Computed values

Sr4Ba3O7 (Immm, #71), -1.2% uniaxial strain along [001] by r²SCAN => longest distance from Sr to its first shell of neighbours 2.708 Å, mean transverse strain 0.320 %
KSrBeCl5 (C2/c) by r²SCAN+rVV10 => electron mass (along b) 0.47 m_e, electron mass (normal to the bc plane) 0.48 m_e, electron mass (along c) 0.51 m_e
CrBaSeO6 (C2, #5) by r²SCAN => gap slope with pressure -3.5 meV/GPa, calculated gap slope with log volume 0.36 eV, calculated least direct gap slope with log volume 0.32 eV, log moment slope with log volume 0.27, hydrostatic bulk modulus 104 GPa
C11H15NO2 (P21) by r²SCAN+rVV10 shifted to the HSE06 gap => refractive index at long wavelengths 1.69, electronic permittivity 2.87, refractive index at 589 nm 1.72, birefringence at long wavelengths 0.123, birefringence at 589 nm 0.134, Abbe number 36
Rb3Mg2PuCl9 (P-3m1) by r²SCAN+U => other spins edge below the valence band top 4.73 eV, other spins edge above the conduction band bottom 0.17 eV
Zn4KSb3O12 (R3, #146) by r²SCAN => isochoric specific heat at 298 K 0.444 J/(g K)
Al2Ga2NAs3 (P-4m2, #115), +0.75% biaxial strain in the (001) plane by r²SCAN+D3(BJ) => calculated band gap 0.90 eV
NiFe (Cm, #8) by r²SCAN => volume 11.3 Å³/atom; vs experiment: NiFe (P4/mmm): volume = 11.49 Å³/atom (diffraction)
SnCdS2 (P4/mmm, #123), on the lattice of CdPbS2 by r²SCAN => mean distance to the nearest neighbour 2.865 Å, mean distance from the Sn site to its 6 nearest neighbours 2.866 Å
TlAg3MnSe4 (P-43m) by r²SCAN+rVV10 => interband ε2 (3 eV) 5.3, interband ε2 (5 eV) 7.0
K2Fr4ICl5 (P-3m1, #164) by HSE => calculated band gap 4.40 eV
GaZnMn4C2 (P-6m2, #187) by PBEsol+DMFT => largest lasting moment of a d shell in the paramagnet 1.388 μB, largest instantaneous moment of a d shell 2.311 μB, mass enhancement of the quasiparticles 3.110
LaAgSeTe (R-3m) by GGA-PBEsol => formation energy -1.16 eV/atom
chalcopyrite ZnSiAs2, interstitial Si (Si_i), in the growth that favours it most by r²SCAN with HSE06 band edges => formation energy with Fermi level at valence band top (charge +2) 2.56 eV, formation energy with Fermi level at valence band top (charge +1) 3.47 eV, formation energy with Fermi level at valence band top (charge 0) 3.98 eV, formation energy with Fermi level at valence band top (charge -1) 5.40 eV, formation energy with Fermi level at valence band top (charge -2) 7.02 eV
SnRh2Y5 (I4/mcm, #140) by r²SCAN => nearest neighbours (Y–Rh) 2.89 Å, nearest neighbours (Y–Sn) 3.30 Å
ordered Mg0.5Cd0.5Te (Pmn21, #31), Mg-site vacancy (V_Mg) by r²SCAN+rVV10 with HSE06 band edges (remark: further charges may be stable) => zero phonon line (electron capture at charge -1) 1.31 eV, relaxation energy (electron capture at charge -1) 0.36 eV, mean phonon energy (electron capture at charge -1) 21 meV, lower bound on the Huang Rhys factor (electron capture at charge -1) 17.4, classical barrier to nonradiative capture (electron capture at charge -1) 0.62 eV, emission peak if radiative (electron capture at charge -1) 0.95 eV
LaCo2BP (I4mm) by r²SCAN => nearest neighbours (Co–B) 1.99 Å, nearest neighbours (Co–P) 2.19 Å, nearest neighbours (La–P) 3.05 Å
Si–C–H glass (34 at.% Si, 52 at.% C and 14 at.% H, mass density 2.204 g cm⁻³) by r²SCAN+rVV10 (remark: a learned potential made the glass; this method failed its lab check; its conductivities tend to be low) => Allen-Feldman thermal conductivity at 300 K 0.905 W/(m K), thermal diffusivity at 300 K 0.510 mm²/s
Ga10Os3Tm2 (P4/mbm, #127) by r²SCAN => bulk modulus 144 GPa
Sr2CuAs2O8 (C2/m, #12) by r²SCAN shifted to the HSE06 gap => refractive index at 589 nm (along c) 1.66, refractive index at 589 nm (perpendicular to the bc plane) 1.72, refractive index at 589 nm (along b) 1.73
Ti2WTa3C6 (P-3m1, #164), +0.5% uniaxial strain along [11-20] by r²SCAN => lattice constant a 3.118 Å, lattice constant c 15.21 Å, density 11.56 g/cm³, mean distance to the nearest neighbour 2.192 Å, shortest distance from Ti to its first shell of neighbours 2.187 Å, longest distance from Ti to its first shell of neighbours 2.205 Å
Ba2OSe (P4/nmm, #129), p-type carriers by HSE06+SOC => highest power factor over relaxation time (300 K) 14 ×10¹⁰ W/(m K² s), highest power factor over relaxation time (600 K) 35 ×10¹⁰ W/(m K² s), highest power factor over relaxation time (900 K) 52 ×10¹⁰ W/(m K² s)
Tc2Pu2Ge2C (C2/m, #12) by r²SCAN => volume 18.1 Å³/atom
glassy B24Co66W10 by r²SCAN (remark: a learned potential made the glass) => density 9.916 g/cm³, mean coordination 11.915, mean bond length 2.419 Å, formation energy 0.059 eV/atom
CoMg2Y (P-1, #2) by r²SCAN => shear modulus 18.8 GPa, Young's modulus 50.0 GPa, Poisson ratio 0.33, density 3.81 g/cm³, hydrostatic bulk modulus 48.5 GPa, universal anisotropy index 5.0
rhombohedral Bi2Te3 (R-3m), -1.2% uniaxial strain along [1-100] by r²SCAN+D3(BJ) => mean transverse strain 0.408 %
Rh (Fm-3m) by r²SCAN => bulk modulus 283 GPa; vs experiment: bulk modulus = 276 GPa (fcc)
V2RbCs3Br9 (C2/m, #12) by r²SCAN+U+rVV10 => electrons per atom (filled shells, Br 4p) 5.6, band centre from the valence band top (filled shells, Br 4p) -2.43 eV
Rh3Se8/BP (110) by r²SCAN with HSE06 band edges (remark: this method failed its lab check) => electron barrier 1.33 eV, hole barrier 0.62 eV
Sn2Mn6ScGe4 (P6/mmm, #191) by r²SCAN => field gradient Vzz (Sc) -0.98 ×10²¹ V/m², field gradient's asymmetry (Sc) 0.00, quadrupole coupling size (Sc) 5.24 MHz, highest NQR line (Sc) 1.12 MHz, field gradient Vzz (Mn) -5.42 ×10²¹ V/m², field gradient's asymmetry (Mn) 0.53
Ba2Zn3 (Immm) by r²SCAN => states at the Fermi level per eV per atom of its element (Ba 5d) 0.85, states at the Fermi level per eV per atom of its element (Zn 3d) 0.006
Bi2CeCs3Se6 (C2/m, #12) by r²SCAN+rVV10 => formation energy -1.29 eV/atom